Laboratory data

Researchers measured Co2Si2Yb (I4/mmm, of the Yb moments, k = (1/4, 1/4, 1), at 0.27 K, by neutron diffraction, on a single crystal, for Yb) and found that its magnetic order is antiferromagnetic.

Researchers measured Ho4InNi2Ge4 (C2/m, of the Ho moments, for Ho) and found that its magnetic order is antiferromagnetic.